## tetragonal Ni3P(110) on rhombohedral Y6WO12(10-11)
r2SCAN+rVV10 results
shortest interfacial contact distance: 1.90 Å
dipole potential step across the interface: 1.01 eV

## SrGaTaO5 in C2/c, F on O's site, site 4e at 0 0.06 0.25
r2SCAN with HSE06 band edges results
remark: further charges may be stable
PL FWHM (300 K, hole capture, initial charge 0): 0.71 eV

## NpPtPb2O6 in C2/m
DFT-r2SCAN results
average volume per atom: 15.0 Å³ per atom

## Zr2TaS6 in P-3m1, in the TaZr2Se6 lattice
optB88-vdW results
near-Fermi-level density of states (DOS, window half-width ≈ 0.2 eV): 0.354 states/eV per atom

## CsRbOsO2F4 in Cm
DFT-PBEsol results
remark: doubtful
static dielectric constant κ: 9.7

## Na2Li2Sr2CaSi2N6 in Cm
DFT-r2SCAN results
magnetization M: 0.00 Bohr magnetons per atom

## LN-type zinc metatitanate, O vacancy
r2SCAN with HSE06 band edges results
PL FWHM (300 K, hole capture, initial charge 0): 0.65 eV

## MnMgP2O7 in C2
r2SCAN+U results
effective mass of electrons: 0.56 m₀

## Fm-3m Ag(111) on R-3m Th3N4(0001)
r2SCAN+rVV10 results
remark: this method failed a lab check: work of separation
work of separation W_sep: 1.03 J/m^2

## AlSiSe3 in P-31m, n-type carriers
r2SCAN+SOC results
maximum power factor divided by relaxation time at 300 K: 17 ×10¹⁰ W/(m K² s)
maximum power factor divided by relaxation time at 600 K: 52 ×10¹⁰ W/(m K² s)
maximum power factor divided by relaxation time at 900 K: 85 ×10¹⁰ W/(m K² s)

## Cu2Ca3O4F2 in I4/mmm
r2SCAN+U results
average volume per atom: 12.3 Å³ per atom

## Ta2Nb3Ru in Cmmm, 99Ru Mössbauer spectrum
DFT-r2SCAN results
isomer shift (IS) at the Ru site relative to Ru metal: 0.03 mm/s
ruthenium nuclear quadrupole coupling e²Qq: -0.25 mm/s
Ru-site V_zz: -3.26 ×10²¹ V/m²
(V_xx − V_yy)/V_zz at the Ru site: 0.48

## delafossite LuAgO2 in R-3m
DFT-r2SCAN results
density-of-states mass of conduction electrons: 0.59 m₀
conduction band effective density of states N_c at 300 K: 1.1e+19 cm⁻³
CB1–CB2 separation: 3.86 eV
m_h*: 1.0 m₀
density of states effective mass of holes: 4.4 m₀
300 K effective density of valence-band states N_V: 2.3e+20 cm⁻³

## AcPaHf2N4 in R-3m
DFT-r2SCAN results
theoretical bandgap energy: 0.00 eV

## Sn4Pd2La3 in C2/m
DFT-r2SCAN results
N(E_F): 0.52 per eV per atom

## barium zinc oxysulfide in Pca21
DFT-r2SCAN results
theoretical direct gap E_g^dir: 2.30 eV

## Ca2MgIn2 in P4/mbm
DFT-r2SCAN results
mean Bader atomic volume of calcium: 16.6 Å^3
mean Bader atomic volume of magnesium: 15.7 Å^3
mean Bader atomic volume of indium: 48.7 Å^3

## LaPO4 in I41/amd
DFT-r2SCAN results
La-site V_zz: -10.0 ×10²¹ V/m²
(V_xx − V_yy)/V_zz at the La site: 0.00
magnitude of e²qQ/h at the La site: 49.9 MHz
highest ν_NQR(La): 10.7 MHz
P-site V_zz: -0.89 ×10²¹ V/m²
(V_xx − V_yy)/V_zz at the P site: 0.00

## TiZnCu2S2Se2 in Fmm2
CAM-B3LYP results
theoretical direct band gap: 4.372 eV

## Ga2La13 in P-1
DFT-r2SCAN results
convex hull distance ΔE_hull: 44 meV/atom
cohesive energy E_c: 3.94 eV/atom
density: 6.19 g/cm^3

## pentafluorophosphorane in P63/mmc, at 1 GPa
HSE06+D3 results
a: 5.420 Å
unit cell dimension c: 5.987 Å
density: 2.747 g/cm^3
average nearest-neighbor distance ⟨d_NN⟩: 1.551 Å
shortest F–X distance (X in the first shell): 1.533 Å
maximum distance from F to its first-shell neighbors: 1.587 Å
experiment: PF5 (hexagonal, P63/mmc) at ambient pressure: a = 5.563, c = 6.176 Å (frozen solid)

## Nb2NiAl3 in P63/mmc
rev-vdW-DF2 results
remark: doubtful: it includes the strain energy of another functional's geometry
heat of formation: -0.52 eV/atom

## C11H14N2O7S in P21
r2SCAN+rVV10 results
n(C 2p) per atom summed over filled states: 2.6
centre of gravity of the occupied C 2p states with respect to the top of the valence band: -5.45 eV
n(H 1s) per atom summed over filled states: 0.7
centre of gravity of the occupied H 1s states with respect to the top of the valence band: -5.60 eV
n(O 2p) per atom summed over filled states: 4.7
centre of gravity of the occupied O 2p states with respect to the top of the valence band: -3.23 eV

## PbSe3 in P-421m, (301) slab
r2SCAN+rVV10 results
surface energy: 0.32 J/m^2

## Ni2Ge3 in C2/c
optB88-vdW results
near-Fermi-level density of states (DOS, window half-width ≈ 0.2 eV): 0.376 states/eV per atom

## calcium gallogermanate in C2
DFT-r2SCAN results
optical permittivity ε_opt: 3.32
n: 1.82
optical birefringence: 0.029
R (below E_g): 0.085
electronic dipole polarizability: 29.3 Å³ per formula unit
highest polar LO phonon frequency: 854 cm⁻¹
experiment: Ca3Ga2Ge4O14 (P321): refractive index = 1.8239 (at 589 nm, greatest principal value)

## rubidium monouranate in I4/mmm
DFT-r2SCAN results
convex hull distance ΔE_hull: 0.0 meV/atom
cohesive energy E_c: 5.46 eV/atom
density: 5.92 g/cm^3
formation energy E_f calculated with spin–orbit coupling (SOC): -2.873 eV/atom
experiment: formation enthalpy = -2.847 eV/atom (298.15 K, solution calorimetry)

## YSb3Te6 in P21/m
r2SCAN+rVV10 results
shear modulus of elasticity: 12 GPa
Young's modulus: 32 GPa

## hexagonal Pt3U
DFT-r2SCAN results
wavelength of the reflectance dip: 440 nm
R_min at the reflectivity dip: 47 %

## CaTi3O(PO4)3 in P21/m
r2SCAN+U results
convex hull distance ΔE_hull: 12 meV/atom
density: 3.24 g/cm^3

## AlInSe3 in C2/m, at 3 GPa
HSE06+D3(BJ) results
lowest optical-branch frequency at the BZ center (negative for an imaginary mode): 42.26 cm⁻¹

## CeNdN2 in R-3m
DFT-r2SCAN results
n(Ce 5d) per atom summed over filled states: 1.6
occupied Ce 5d band center relative to the Fermi level: -2.90 eV
n(Ce 4f) per atom summed over filled states: 1.0
occupied Ce 4f band center relative to the Fermi level: -1.12 eV
n(Nd 5d) per atom summed over filled states: 1.6
occupied Nd 5d band center relative to the Fermi level: -2.64 eV